- Cs2ScAgH6 (Fm-3m): HSE06 volume 16.7 Å³/atom
- KYbBr3 (Pm-3m): r2SCAN volume 35.0 Å³/atom
- monoclinic TlErP2Se6 (P21): r²SCAN+rVV10 volume 25.6 Å³/atom
- hexagonal AuInO2 (P63/mmc): PBEsol volume 14.7 Å³/atom
- orthorhombic IrGe (Pnma): revPBE volume 16.2 Å³/atom; vs expt.: volume 15.37 Å³/atom (diffraction)
- rhombohedral Ni7GeO12 (R3): r²SCAN+U volume 9.2 Å³/atom
- tetragonal PtTiGeSi (P4mm): MACE-MPA-0 (machine-learned potential) volume 15.3 Å³/atom
- C-type CrP3O9: r²SCAN+U volume 11.9 Å³/atom; vs expt.: volume 11.86 Å³/atom (293 K, diffraction)
- tetragonal AgZnPO4 (I-4), -0.8% isotropic strain within the (001) plane: r2SCAN volume 14.1 Å³/atom; vs expt.: unstrained AgZnPO4 (P21/c): volume 14.08 Å³/atom (296 K, diffraction)
- Al3C (P3): r2SCAN volume 13.7 Å³/atom
- trigonal Pd4Cu7Au (P-3m1): r2SCAN volume 13.2 Å³/atom
- trigonal In5AlP4Sb2 (P3m1), under uniaxial strain of -0.75% in the [1-100] direction: PBEsol volume 27.3 Å³/atom
- Zr2Cu3Zn9 (Cmcm): r2SCAN volume 14.5 Å³/atom
- Tl2ZnSnTe4 (I-42m): r²SCAN+rVV10 volume 31.6 Å³/atom
- tetragonal InTe (I4/mcm): LDA volume 29.5 Å³/atom; vs expt.: InTe (Fm-3m): volume 29.22 Å³/atom (diffraction)
- tetragonal Li2BaSnTe4 (I-42m): r²SCAN+rVV10 volume 33.4 Å³/atom
- RbKZnO2 (I4mm): rMS-RPBEl volume 24.1 Å³/atom
- monoclinic Ce3Y2ThN6 (C2/m): r2SCAN volume 16.1 Å³/atom
- monoclinic C8H10Ag2N6O4S (C2/c): r²SCAN+rVV10 volume 9.6 Å³/atom
- monoclinic ordered ZrTa0.5Nb0.5O4F (P2), +2.25% isotropic strain within the (001) plane: r²SCAN+D3(BJ)-ATM volume 13.6 Å³/atom
- tetragonal BiAlO3 (P4mm), P = 5 GPa: WC volume 10.6 Å³/atom
- tetragonal HoVO4 (I41/a): r2SCAN volume 11.6 Å³/atom; vs expt.: HoVO4 (I41/amd): volume 13.30 Å³/atom (diffraction)
- tetragonal ordered CuIn0.5Ga1.5 (P-4m2): r2SCAN volume 17.1 Å³/atom
- ZnInSbSe (R3m): HSE06+D3 volume 28.1 Å³/atom
- hexagonal Zr3CoNiPtAl3 (P-6): r2SCAN volume 16.4 Å³/atom
- orthorhombic FePtCu2 (Pmm2): r2SCAN volume 12.8 Å³/atom
- MgZnO2 (P-6m2): AM05 volume 11.3 Å³/atom
- tetragonal CoNi8 (I4/mmm): r²SCAN+rVV10 volume 10.4 Å³/atom
- Cu3Sn2Pb (R32): HSE06 volume 19.7 Å³/atom
- LaNi4Sn12 (Im-3): r2SCAN volume 22.8 Å³/atom
- tetragonal Sc5Ru4Rh (P4/mmm): r2SCAN volume 16.3 Å³/atom
- Pd9Cu2Ag (P4/mmm): r2SCAN volume 14.6 Å³/atom